Simulation summary

Task: estimate the r²SCAN result for Cs2PdF6 [Fm-3m].
Answer: mean Bader charge (Cs) 0.94 e, mean Bader charge (Pd) 1.86 e and mean Bader charge (F) -0.62 e

Q: What does GGA-PBEsol give for YAg₅Sb [P4/mmm, #123]?
A: The lowest optical phonon at the zone centre (negative if imaginary) is 39.83 cm⁻¹.

Q: What does r²SCAN give for LuHfN₂(100) surface [I4₁/amd, #141]?
A: The surface energy is 1.5 J/m2.

Q: What does r²SCAN+rVV10 give for RhSbS₄ [C2/m, #12] (at 300 K)?
A: The lattice thermal conductivity within one 100 nm grain (a) is 1.5 W/(m K), the lattice thermal conductivity within one 100 nm grain (b) is 20 W/(m K) and the lattice thermal conductivity within one 100 nm grain (c) is 16 W/(m K).

Q: What does r²SCAN give for Ga₄B₆O₁₅ [R3, #146]?
A: The shear modulus is 59.0 GPa, the Young's modulus is 147 GPa, the Poisson ratio is 0.25, the density is 3.64 g/cm³, the hydrostatic bulk modulus is 87.4 GPa and the universal anisotropy index is 1.4.

Task: estimate the G0W0+BSE result for CCl₄ (tetrachloromethane) [I4̄2m, #121].
Answer: binding energy of the lowest direct exciton 3.076 eV, reflectance at 589 nm 4.926 % and refractive index at 589 nm 1.571

Task: estimate the r²SCAN result for Li₂PdAl [F4̄3m, #216] (on the lattice of Li2AgAl).
Answer: electron-phonon coupling constant λ 0.451 and electrons' mean free path at 300 K 9.443 nm

Q: What does r²SCAN+rVV10 give for MgIn₂S₄ (magnesium indium sulfide) [R3̄m, #166]?
A: The electron density of states mass is 0.21 m_e, the effective density of conduction states at 300 K is 2.4e+18 per cm³, the distance to the next conduction band is 0.84 eV, the hole mass is 3.1 m_e, the hole density of states mass is 8.4 m_e and the effective density of valence states at 300 K is 6.1e+20 per cm³.

Q: What does r²SCAN give for Y₆Al₂SiS₁₄ [P3, #143]?
A: The rms displacement along one axis at 0 K (Y) is 0.042 Å, the rms displacement along one axis at 0 K (Al) is 0.052 Å, the rms displacement along one axis at 0 K (Si) is 0.047 Å and the rms displacement along one axis at 0 K (S) is 0.051 Å.

Task: estimate the r²SCAN result for Y₄GaSeS₂ [P2/m, #10].
Answer: colour CIELAB (L*) 67, colour CIELAB (a*) 3, colour CIELAB (b*) 6 and colour CIELAB (C*) 7

Q: What does r²SCAN give for La₂AgSi₂ [P4/mbm, #127]?
A: The electrons per atom (filled shells, La 5d) is 2.2, the band centre from the Fermi level (filled shells, La 5d) is -2.04 eV, the electrons per atom (filled shells, La 4f) is 0.2, the band centre from the Fermi level (filled shells, La 4f) is -1.50 eV, the electrons per atom (filled shells, Ag 4d) is 9.8 and the band centre from the Fermi level (filled shells, Ag 4d) is -4.63 eV.

Measurements on Mn2CoSb (F-43m) find a saturation moment per atom of 0.98 μB (polycrystal, 5 K, SQUID).
Q: What does r²SCAN give for Mn₂CoSb [Imm2, #44]?
A: The net moment is 0.0 μB/atom.

Task: estimate the r²SCAN result for NaLa(SO₄)₂ (sodium lanthanum sulfate) [P1̄, #2].
Answer: nearest neighbours (S–O) 1.47 Å, nearest neighbours (Na–O) 2.41 Å and nearest neighbours (La–O) 2.53 Å

Task: estimate the r²SCAN+rVV10 result for Ba₆RhSb₂ [P6̄2m, #189].
Answer: states at Fermi level with spin-orbit coupling 0.80 per eV per atom

Task: estimate the GFN1-xTB (tight binding) result for BAl₃P₃As [P3m1, #156].
Answer: lowest optical phonon at the zone centre (negative if imaginary) 55.55 cm⁻¹

Task: estimate the r²SCAN result for recoil-free γ-ray resonance absorption by iridium-193 in MgIr₆Al₅ [Immm, #71].
Answer: mean isomer shift against Ir metal -0.44 mm/s

Task: estimate the r²SCAN result for MnCo₅Al₄ [P4/mmm, #123].
Answer: width of the hyperbolic range of photon energy 0.00 eV, chroma C* 1, lightness L* 73, redness a* 1, yellowness b* 0.0 and least plasma energy over polarisations 2.52 eV

Task: estimate the r²SCAN result for Hf₅Ge₃ [P6₃/mcm, #193] (at 600 K).
Answer: median free path (heat carriers) 31 nm, median speed (heat carriers) 2.4 km/s and median lifetime (heat carriers) 13 ps

Task: estimate the r²SCAN+rVV10 result for cubic ZnGa₂O₄(100)/cubic Ge(100).
Answer: shortest distance across 1.75 Å and interface dipole 1.06 eV

Q: What does LDA+SOC give for MgLaScCd [F-43m]?
A: The calculated band gap is 0.0 eV.

Task: estimate the HSE result for the (110) surface of Ti3TaRu2 [P4/mmm] (4.3 Å film).
Answer: density of states within about 0.2 eV of the Fermi level 0.679 states/eV per atom

Task: estimate the a photodiode's simulation (drift-diffusion, with HSE06's gap and AMSET on r²SCAN's bands) result for SrSiO3 [P-1].
Answer: bandwidth-efficiency product 0.00 GHz and quantum efficiency at 193 nm 0.00 %

Task: estimate the r²SCAN+rVV10 result for AlPO₄ (aluminium phosphate) [I4̄, #82].
Answer: net moment 0.0 μB/atom

Q: What does r²SCAN-L give for CdSbAs [R3m]?
A: The calculated band gap is 0.0 eV.

Q: What does r²SCAN give for NaIn(SeO₄)₂ [C2/m, #12]?
A: The mean Bader basin volume (Na) is 8.9 Å³, the mean Bader basin volume (In) is 11.5 Å³, the mean Bader basin volume (Se) is 8.4 Å³ and the mean Bader basin volume (O) is 16.4 Å³.

Task: estimate the r²SCAN+rVV10 result for Rb₂CoTiS₄ [Fddd, #70].
Answer: electron mass (along a) 0.76 m_e

Task: estimate the r²SCAN result for Ba2Ag6Zn3 [P-62m].
Answer: energy of formation -0.1 eV/atom

Q: What does r²SCAN give for La₁₀Bi₈O₂₇ [P1, #1]?
A: The electron mass (along a) is 0.40 m_e.

Task: estimate the r²SCAN+rVV10 result for RbK3In2Br6 [C2/m].
Answer: quadrupole coupling size (In) 7.99 MHz and highest NQR line (In) 1.33 MHz

Task: estimate the r²SCAN result for Ba₂NiIrIn₄(010) surface [Amm2, #38] (top layer Ba₂NiIrIn₄, then Ba₂NiIrIn₄).
Answer: surface energy 0.9 J/m2

Q: What does r²SCAN give for CsZnSb [P6̄m2, #187]?
A: The mean lattice thermal conductivity at 300 K is 2.383 W/(m K), the lattice thermal conductivity across the c axis at 300 K is 2.914 W/(m K), the lattice thermal conductivity along the c axis at 300 K is 1.321 W/(m K) and the mean lattice thermal conductivity at 300 K with a single isotope of each element is 2.423 W/(m K).

Q: What does r²SCAN+rVV10 give for amorphous Hf58La21Ti21 oxide (remark: a learned potential made the glass)?
A: The electronic dielectric constant is 4.43 and the static dielectric constant is 22.8.